First-principles data

tetragonal ZnAlON [P41212] | r2SCANh (remark: without LO-TO splitting) | top optical phonon 713 cm-1
triclinic Cu5GaO4 [P1] | DFT (r2SCAN) | largest atomic moment 0.58 μB | magnetisation 0.00 T | size of the spin polarisation at Fermi level 0.00 %
monoclinic C10H12I8N2Te [C2/c] | r2SCAN+rVV10 shifted to the HSE06 gap | refractive index at 589 nm (along b) 2.93 | refractive index at 589 nm (at 50° from c) 2.34 | refractive index at 589 nm (at 33° from a) 2.61
hexagonal Sc3Sn5 [P-62m] | DFT (PBEsol) | density of states within about 0.4 eV of the Fermi level 0.772 states/eV per atom
ThSi2 [P6/mmm] | r2SCAN+rVV10 | lattice constant a 4.103 Å | lattice constant c 4.170 Å; vs observed: a = 4.136, c = 4.126 Å (X-ray diffraction)
orthorhombic Y3Pd4As4 [Immm] | DFT (r2SCAN) | bulk modulus 116 GPa
orthorhombic Zr2ZnO [Cmcm] | hybrid DFT (HSE06) | density of states within about 0.2 eV of the Fermi level 0.363 states/eV per atom
MgIrPtB [Amm2] | DFT (r2SCAN) | nearest neighbours (Ir–B) 2.18 Å | nearest neighbours (Pt–B) 2.22 Å | nearest neighbours (Mg–Pt) 2.78 Å
tetragonal AgCd2AlTe4 [I-42m], (101) face | DFT (r2SCAN) | surface energy 0.33 J/m2
tetragonal Mn3Ge5 [P-4n2] | DFT (r2SCAN) | states at the Fermi level per eV per atom of its element (Mn 3d) 0.99 | states at the Fermi level per eV per atom of its element (Ge 4s) 0.029 | states at the Fermi level per eV per atom of its element (Ge 4p) 0.23
monoclinic CuMn(SeO4)2 [C2/m] | r2SCAN+U | electron mass (along b) 2.3 m_e | electron mass (at 13° from a) 3.5 m_e | electron mass (at 13° from the normal to the ab plane) 5.7 m_e
tetragonal dichromium boride (Cr2B) [I4/mcm], substitutional Te on the B site, 1 out of 8 | r2SCAN+SOC | substitution energy 6.91 eV
K2Y(CO3)(PO4) [P21/m] | DFT (r2SCAN) | mean Bader charge (K) 0.89 e | mean Bader charge (Y) 2.31 e | mean Bader charge (C) 2.35 e | mean Bader charge (P) 3.87 e | mean Bader charge (O) -1.47 e
tetragonal PuMo2Si2C [P4/mmm] | DFT (r2SCAN) | absorption of a small sphere in water (400 to 700 nm) 13 μm²/μm³ | absorption of a small sphere in water (700 to 1350 nm) 4.6 μm²/μm³
orthorhombic TaRh2 [Pnma], (100) face, terminated by Rh over Rh and Ta | DFT (r2SCAN) | work function 4.23 eV
monoclinic Zr3Zn4In2 [C2/m] | DFT (r2SCAN) | colour CIELAB (L*) 74 | colour CIELAB (a*) 2 | colour CIELAB (b*) 6 | colour CIELAB (C*) 6